Reported measurements

| composition | volume of the conventional unit cell [Å³], lab-measured |
|---|---|
| ThBe13 (NaZn13 type (D2_3), Fm-3c, Z = 8) | 1125 |
| Na3NpF8 (tetragonal, I4/mmm, Z = 2) | 318.7 |
| BeO (bromellite (zincite type), P63mc, Z = 2, 299 K, X-ray diffraction) | 27.59 |
| Co2FeSi (Fm-3m, Z = 4, 298 K) | 179.4 |
| MnH6C2O7 (Pcca, Z = 4, 293 K, diffraction) | 678.1 |
| Si5H6C4N2Cl10 (Pbcn, 108 atoms per cell, 293 K, diffraction) | 2159 |
| Fe2As (C38, P4/nmm, 6 atoms per cell) | 78.8 |
| C6H11O10N3Cl2 (P-1, 64 atoms per cell, 115 K, diffraction) | 648.3 |
| Ge30P16Te8 (type I clathrate, Pm-3n, Z = 1) | 1105 |
| CoNb2O6 (orthorhombic columbite, Pbcn, Z = 4, 2.5 K, Pbcn setting, diffraction) | 406 |
| CrO2F2 (P21/c, Z = 4, 153 K, diffraction) | 249.8 |
| Mn3AlN (Pm-3m, 5 atoms per cell, polycrystal, 298 K, XRD) | 57.27 |
| Gd2Ru2O7 (cubic pyrochlore, Fd-3m, Z = 8, powder XRD) | 1072 |
| NaMg4As3O12 (I-42d, 80 atoms per cell, 293 K, diffraction) | 894.2 |
| BaRuO3 (9R, R-3m, hexagonal axes, Z = 9) | 617.9 |
| NbSe3 (P21/m, 24 atoms per cell, diffraction) | 511.2 |